{"compound": "Ti3RuO8", "space_group": "Immm", "method": "r²SCAN", "B0 [GPa]": 243}
{"compound": "uranium trioxide (UO3)", "space_group": "#141", "method": "r²SCAN", "B0 [GPa]": 82}
{"compound": "Ba3Ti2O7", "space_group": "#42", "method": "r²SCAN", "B0 [GPa]": 101}
{"compound": "geikielite (MgTiO3)", "space_group": "R-3", "method": "rev-vdW-DF2", "B0 [GPa]": 168, "observed": "bulk modulus = 161 GPa (single crystal, high-pressure single-crystal X-ray diffraction)"}
{"compound": "C20H24N2O14Rb2", "space_group": "#2", "method": "r2SCAN+rVV10", "B0 [GPa]": 20}
{"compound": "KNaBa2S3", "space_group": "#160", "method": "r2SCAN+rVV10", "B0 [GPa]": 31}
{"compound": "arsenic trioxide (As2O3)", "space_group": "#4", "method": "r2SCAN+rVV10", "B0 [GPa]": 20, "observed": "As2O3 (P21/c): bulk modulus = 21 GPa (synchrotron powder diffraction in helium to 30 GPa)"}
{"compound": "ZrTi4VN6", "space_group": "R3", "method": "PET-OMat-S (machine-learned potential)", "B0 [GPa]": 250}
{"compound": "MgRh2Ga", "space_group": "Fm-3m", "method": "r²SCAN", "B0 [GPa]": 175}
{"compound": "ordered Ta0.5Nb0.5C", "space_group": "#123", "method": "r²SCAN", "B0 [GPa]": 326}
{"compound": "PuOBr", "space_group": "P4/nmm", "method": "r²SCAN", "B0 [GPa]": 29}
{"compound": "Y5Co2Zn", "space_group": "I4/mcm", "method": "r²SCAN", "B0 [GPa]": 52}